Calculations on Hf2ZrInB (P4/mmm) with r2SCAN meta-GGA yield a calculated Eg of 0.0 eV.
Calculations on MgCrSb (P4/nmm) with r2SCAN+rVV10 yield a density of 5.26 g/cm3, an energy relative to the most stable decomposition products of 29 meV atom⁻¹, a cohesion energy of 3.06 eV per atom and a DOS(EF) of 0.07 per eV per atom.
With PET-OMat-S (machine-learned potential), we obtain for NbAgCo4 (F-43m) (lattice fixed to that of NbAgCu4) a lowest zone-center optical phonon frequency (negative if imaginary) of 118.7 cm-1.
With HSE06 hybrid DFT, we obtain for RbCd7Tl3In3Sb13 (R3m) a calculated Eg of 0.8 eV.
With PBEsol + SOC, we obtain for La5AsTe4 (I4/mmm) a Drude plasma energy of 4.1 eV, a ⟨v_F²⟩^(1/2) of 0.59 ×10⁶ m/s, an ω_log of 10 meV, a ħω̄_2 of 12 meV, an EPC constant λ × second moment of the phonon energy ⟨ω²⟩ of 47 meV² and a phonon energy at 50% of the integrated e-ph coupling strength λ of 11 meV.
Calculations on Hf2NbFe8Al (R3m) with r2SCAN meta-GGA yield a density of states at the Fermi energy including spin-orbit interaction of 0.52 per eV per atom and a cohesive energy with SOC of 5.09 eV per atom.
With DFT-LDA, we obtain for Heusler TaNi2Ga a lowest zone-center optical phonon frequency (negative if imaginary) of 140.3 cm-1.
Calculations on rhombohedral BaTiO3 (temp. 300 K) with r2SCAN meta-GGA yield a lattice thermal conductivity κL in the a direction of 7.5 W/m·K, a lattice thermal conductivity along [010] of 7.5 W/m·K and a lattice thermal conductivity κl in the c direction of 7.0 W/m·K. When BaTiO3 (P4mm) is measured, the thermal conductivity is 5.5 W/(m K) (in the basal plane, 300 K, steady state) and the thermal conductivity is 2.7 W/(m K) (single crystal, along c, 295 K, scanning thermal microscopy).
With r2SCAN meta-GGA, we obtain for MnAuZn6 (P4/mmm) (ferromagnetic configuration) a density of states N(E) averaged over approximately EF ± 0.4 eV of 0.287 states/eV per atom, a DOS spin polarization near EF of -23.76 % and a max. atomic spin moment ms of 3.498 μ_B.
Calculations on C20H13IO2S (P-1) with r2SCAN+rVV10 shifted to the HSE06 gap yield an E_onset (direct absorption, α = 1/μm) of 3.68 eV, a calculated energy difference ΔE (absorption onset minus band gap) of 0.01 eV, an E_onset (direct absorption, α = 10/μm) of 3.70 eV, a linear absorption coefficient (direct transitions, 589 nm) of 0.00 per μm and an ideal solar cell efficiency for a 0.5 μm thick absorber with direct absorption only of 0.6 %.
With HSE06 + SOC, we obtain for mobile electrons in Ba2Mg2P3 (C2/m) a highest power factor normalised by the relaxation time at 300 K of 9.0 ×10¹⁰ W/(m K² s), a highest power factor normalised by the relaxation time at 600 K of 17 ×10¹⁰ W/(m K² s) and a highest power factor normalised by the relaxation time at 900 K of 23 ×10¹⁰ W/(m K² s).
Calculations on spinel MnRh2O4 with r2SCAN+U yield a vibrational free energy at 50 K of 70 meV atom⁻¹, a vibrational free energy at 100 K of 69 meV atom⁻¹, a vibrational free energy at 200 K of 62 meV atom⁻¹, a vibrational free energy at 298 K of 48 meV atom⁻¹, a vibrational free energy at 600 K of -31 meV atom⁻¹ and a vibrational free energy at 1000 K of -190 meV atom⁻¹.